DFT results

At the DFT-r2SCAN level, Ba2ZnIn in Fm-3m shows a density of states within about 0.2 eV of the Fermi level of 0.793 states/eV per atom and a mean Fermi velocity of 4.620 10⁵ m/s.

At the PET-OMAD-S (machine-learned potential) level, Mo2W2Nb3 in #166 shows a bulk modulus of 221 GPa.

According to DFT-r2SCAN, Ti2ZrN3 in #71 has a nearest neighbours (Ti–N) of 2.10 Å and a nearest neighbours (Zr–N) of 2.19 Å.

At the r²SCAN+U+rVV10 level, Re2MnO8 in #12 shows a percent change of axes for 1 percent of volume (a) of 0.16, a percent change of axes for 1 percent of volume (b) of 0.00 and a percent change of axes for 1 percent of volume (c) of 0.84.

According to r²SCAN+rVV10, VCs2TeSe2 in #12 has an energy above hull of 26 meV/atom, a cohesive energy of 3.57 eV/atom, a density of 4.30 g/cm³ and a formation energy with spin-orbit coupling of -1.168 eV/atom.

At the DFT-r2SCAN level, ZnZrMgSc in #99 shows an absorption of a small sphere in water (400 to 700 nm) of 18 μm²/μm³ and an absorption of a small sphere in water (700 to 1350 nm) of 4.7 μm²/μm³.

According to r²SCAN+rVV10 with HSE06 band edges, Im-3m Li(110) on Cmce BaSiN2(010) (remark: this method failed a lab check: a barrier's change between two metals on one substrate) has an electron barrier of 1.85 eV and a hole barrier of 2.29 eV.

According to WC, CaGeTe2 in #227 has a hole mass (harmonic mean over directions) of 0.709 m_e.

At the DFT-r2SCAN level, Sc2MnNi3 in P63/mmc shows a log moment slope with log volume of 0.90 and a hydrostatic bulk modulus of 129 GPa.

At the DFT-r2SCAN level, NiYB4 in #55 shows a states at the Fermi level per eV per atom of its element (Y 4d) of 0.33, a states at the Fermi level per eV per atom of its element (Ni 3d) of 0.67 and a states at the Fermi level per eV per atom of its element (B 2p) of 0.15.

According to an estimate of Ce³⁺'s light (r²SCAN+U ΔSCF and a learned potential's force constants, scaled to measurement), BaP2F12 in #115 has an estimated energy of Ce³⁺'s 5d-4f emission of 4.94 eV.

According to DFT-r2SCAN, La4HfN5 in I4 has a permittivity at 633 nm (ε1) of 6.3 and a permittivity at 633 nm (ε2) of 2.4.

According to r²SCAN+rVV10, USc3Rb3Te8 in #166 has a nearest neighbours (Sc–Te) of 2.94 Å, a nearest neighbours (U–Te) of 3.07 Å and a nearest neighbours (Rb–Te) of 3.61 Å.

At the DFT-r2SCAN level, Li2GeO3 in #36 (remark: signs depend on the cell's orientation) shows an electrons' part of the Pockels coefficient (r33) of 0.23 pm/V, an electrons' part of the Pockels coefficient (r42) of -0.09 pm/V, an electrons' part of the Pockels coefficient (r13) of 0.20 pm/V, an electrons' part of the Pockels coefficient (r23) of -0.09 pm/V and an electrons' part of the Pockels coefficient (r51) of 0.19 pm/V.

According to DFT-r2SCAN, Al2Zn2La in #139 has a plasma frequency of 5.08 eV, a rms Fermi velocity of 8.36 ×10⁵ m/s, a resistivity times mean free path of 16.5 ×10⁻¹⁶ Ω m², a lowest plasma frequency of 4.87 eV, a highest plasma frequency of 5.18 eV and a resistivity times mean free path along best axis of 16.2 ×10⁻¹⁶ Ω m².

According to DFT-r2SCAN, EuSrSi2N4 in #82 has an effective density of valence states at 300 K of 3.3e+21 per cm³, a distance to the next valence band of its spin of 0.00 eV and a distance to the valence top of the other spin of 2.13 eV.

At the DFT-r2SCAN level, Sr3Lu4O9 in R3 shows an electron Frohlich coupling of 2.09, an electron polaron binding of 126 meV, an electron polaron mass of 0.64 m_e, a hole Frohlich coupling of 4.82, a hole polaron binding of 307 meV and a mean longitudinal polar phonon of 59 meV.

According to MS0, TiCu2Al in Fm-3m (-0.8% biaxial strain in the (001) plane) has a density of states within about 0.2 eV of the Fermi level of 0.392 states/eV per atom, a mean Fermi velocity of 5.384 10⁵ m/s, an energy relative to the unstrained cell of 0.909 meV/atom and a mean in-plane stress, positive in tension of -0.956 GPa.

At the DFT-r2SCAN level, AuPtZr in #63 shows an elastic constant (C44) of 61.2 GPa, an elastic constant (C55) of 34.7 GPa and an elastic constant (C66) of 71.1 GPa.

At the r²SCAN+U level, Fe4YCa2SbO12 in #2 shows an energy above hull of 0.0 meV/atom, a density of 4.78 g/cm³ and a formation energy with spin-orbit coupling of -2.381 eV/atom.

At the DFT-r2SCAN level, Sr2Ir3Al9 in Cmcm shows a reflectance (450 nm) of 46 %, a reflectance (550 nm) of 42 %, a reflectance (633 nm) of 41 % and a reflectance (650 nm) of 41 %.

According to DFT-r2SCAN, SnCrVC in #164 has a calculated band gap of 0.00 eV.

At the r²SCAN+rVV10 level, non-crystalline Hf-Y-Al-La-O (cation ratio Hf:Y:Al:La = 48:20:17:15) (remark: a learned potential made the glass) shows a density of 7.30 g/cm³.

At the AFQMC on the volume (with the RPA's size correction) level, α-MgLiP shows a bulk modulus by AFQMC of 56.3 GPa, a volume by AFQMC of 17.76 Å³ per atom and a correction by AFQMC to the volume of -0.2 %.

According to r²SCAN+rVV10, Bi2PbTe2Se2 in #166 has an electron effective mass of 0.15 m_e.

At the DFT-PBEsol level, ZnMgLa2N in #123 (under 1.5 GPa pressure) shows a lowest optical phonon at the zone centre (negative if imaginary) of 50.10 cm⁻¹.

According to r²SCAN0, Zr15CeCa16O48 in #2 has a magnetic moment of 0.00 μB/atom.

At the r²SCAN+rVV10 level, SnS2 in R-3m shows a bulk over shear modulus of 1.56, a longitudinal sound speed of 3.87 km/s, a transverse sound speed of 2.27 km/s, a mean sound speed of 2.52 km/s, a Debye temperature of 263 K and a minimum lattice thermal conductivity of 0.58 W/(m K).

According to r²SCAN+rVV10, CsScP2Se2S5 in C2 has a band centre from the valence band top (filled shells, Se 4p) of -1.64 eV, an electrons per atom (filled shells, S 3p) of 4.6 and a band centre from the valence band top (filled shells, S 3p) of -2.43 eV.

According to r²SCAN+rVV10, ordered Cs0.625Rb0.375Br in #166 has an electron effective mass of 0.39 m_e.

According to DFT-r2SCAN, Sc8C3O4N in #166 has a shear modulus of 135 GPa, a Young's modulus of 325 GPa, a Poisson ratio of 0.20, a density of 4.19 g/cm³, a hydrostatic bulk modulus of 181 GPa and a universal anisotropy index of 0.05.

At the DFT-r2SCAN level, CaYbNi4Ge2 in P-6m2 shows a plasma frequency of 4.80 eV, a rms Fermi velocity of 4.46 ×10⁵ m/s, a resistivity times mean free path of 10.3 ×10⁻¹⁶ Ω m², a lowest plasma frequency of 2.65 eV, a highest plasma frequency of 5.58 eV and a resistivity times mean free path along best axis of 7.88 ×10⁻¹⁶ Ω m².